Simulation summary

## Li2O (lithium oxide) (P4_2/mnm), -2.4% biaxial strain in the (110) plane
rigid-ion Morse (force field) results
atomic volume: 9.6 Å^3/atom
expt.: unstrained Li2O (Fm-3m): volume = 8.23 Å³/atom (diffraction)

## Ti2TaSe2Te4 (P3m1)
hybrid DFT (HSE06) results
DOS near EF (about ±0.2 eV): 0.381 states/eV per atom

## BiGaGe7O18 (P42nm)
DFT (r2SCAN) results
magnetization M: 0.00 μB per atom

## C14H14Cl2N4O4 (P2_1/c)
r²SCAN+rVV10 shifted to the HSE06 gap results
threshold energy for direct absorption of 1 per micrometer: 2.97 eV
calculated optical absorption onset relative to Eg: 0.00 eV
threshold energy for direct absorption of 10 per micrometer: 4.16 eV
linear absorption coefficient (direct transitions, 589 nm): 0.00 per μm
photovoltaic efficiency limit of a 0.5 μm film from direct optical transitions: 3.3 %

## Ta2Ru3Zn (P4/mmm)
DFT (r2SCAN) results
atomic volume: 15.0 Å^3/atom

## Al4C2SeS (I-4), Mg atom occupying an Al lattice site
DD-RSH-CAM results
(-1/0) defect level above the top of the valence band: 1.09 eV
(-1/0) defect level below the bottom of the conduction band: 1.52 eV

## YSc2Ga2 (P4/mbm)
DFT (r2SCAN) results
μ_Y: 0.10 μ_B

## AgCuMgSiTe4 (I-4)
HSE06+D3 results
atomic volume: 28.0 Å^3/atom

## C4H2Cl2N4O2 (C2/c), N vacancy, site 8f at 0.15 0.16 0.02
hybrid DFT (HSE06) results
remark: further charges may be stable
(0/+1) defect level above the top of the valence band: 2.46 eV
(0/+1) defect level below the bottom of the conduction band: 1.04 eV
(-1/0) defect level above the top of the valence band: 2.83 eV
(-1/0) defect level below the bottom of the conduction band: 0.67 eV

## cubic perovskite cesium calcium fluoride, Cs vacancy
hybrid DFT (HSE06) results
remark: further charges may be stable
(-1/0) defect level above the top of the valence band: 0.63 eV
(-1/0) defect level below the bottom of the conduction band: 8.61 eV

## MnUO4 (manganese uranate) (Imma)
r²SCAN+U results
Mn spin moment magnitude (with SOC): 4.12 μ_B
U spin moment magnitude (with SOC): 0.18 μ_B
net spin moment μS from a spin-orbit calculation: 4.99 μB per formula unit

## CaCo2Sn2 (I4/mmm)
DFT (r2SCAN) results
density: 6.656 g cm⁻³
mean nearest-neighbour (NN) spacing: 2.646 Å
a-axis length: 4.203 Å
unit-cell parameter c: 11.17 Å
mean Sn-site bond distance (CN = 4): 2.478 Å

## Eu3PbO (Pm-3m)
DFT (r2SCAN) results
density: 8.91 g cm⁻³
energy above the convex hull of competing phases: -73 meV atom⁻¹
E_coh: 4.17 eV atom⁻¹
N(EF): 0.48 per eV per atom

## BaMg2Pb3S6 (C2/m)
DFT (PBEsol) results
minimum optical phonon frequency ω_min at the Γ point (imaginary modes negative): 27.31 cm^-1

## Mn2AlSn3Si3 (I4/mmm)
PBEsol+DMFT at 600 K with a fixed double counting results
magnetic-ion PDOS normalized to the total DOS at the poorer DMFT gap edge (0 when the gap is absent or determined by a wide band): 0.00 %

## Nb2GaC(0001)/InSb(111)A
r²SCAN+rVV10 results
shortest film–substrate distance: 2.88 Å